Computed values

compound & symmetry & system & functional & result & experimental value \\
\hline
antifluorite Na2S & Fm-3m & - & DFT-PBEsol & bulk modulus B0 30 GPa & bulk modulus = 49.4 GPa (antifluorite, isothermal, literature value used as model input) \\
CaBeF4 (calcium tetrafluoroberyllate) & I41/amd & - & DFT (r2SCAN) & bulk modulus B0 81 GPa & - \\
cubic caesium lead fluoride & Pm-3m & - & r²SCAN+rVV10 & volume 22 Å^3/atom & volume = 21.77 Å³/atom (diffraction) \\
CdTe (cadmium(II) telluride) & - & at 4 GPa & SevenNet-0 (machine-learned potential) & volume 33 Å^3/atom & CdTe (F-43m) at ambient pressure: volume = 34.01 Å³/atom (diffraction) \\
ZnBe4O5 & P21 & - & hybrid DFT (HSE06) & magnetization M 0.0 μB per atom & - \\
Ag5Fe3Al2S10 & Pm & - & DFT (r2SCAN) & lowest energy among non-FM spin configurations, referenced to FM -407 meV per magnetic atom & - \\
LuHI2 & R3m & - & r²SCAN+D4 & volume 26 Å^3/atom & - \\
NbNi3 & P63/mmc & - & DFT-PBEsol & line resistivity at 8 nm linewidth and 300 K (square cross-section) 45.1 uOhm cm & - \\
KLaO2 & R-3m & - & hybrid DFT (HSE06) & formation enthalpy -2.7 eV per atom & - \\
NaScO2 & I41/amd & - & DFT (r2SCAN) & effective mass of electrons 0.81 m₀ & - \\
ThTcBN & P4/nmm & - & DFT (r2SCAN) & volumetric mass density 10.62 g/cm³; cohesive energy 6.80 eV per atom; N(EF) 0.453 per eV per atom & - \\
BaTl6 & R-3 & - & r²SCAN, from the optical spectrum & plasma frequency ωp of the free electrons 4.56 eV & - \\
L12 scandium trialuminide & - & - & PBE+D2 & volume 17 Å^3/atom & - \\
LiS (dilithium disulfide) & I4/mcm & - & hybrid DFT (HSE06) & calculated energy band gap 2.6 eV & - \\
MoVC & P3m1 & on the lattice of TaVC & DFT (r2SCAN) & elastic stiffness constant C13 85.16 GPa; elastic stiffness constant C33 342.2 GPa; elastic stiffness constant C44 92.67 GPa; ħω_p (directional average) 4.991 eV; ωp (basal plane) 4.764 eV; Drude plasma frequency for light polarized along c 5.416 eV & - \\
Mg3Ni4O8 & R-3m & - & DFT (r2SCAN) & energy relative to competing phases 7 meV/atom & - \\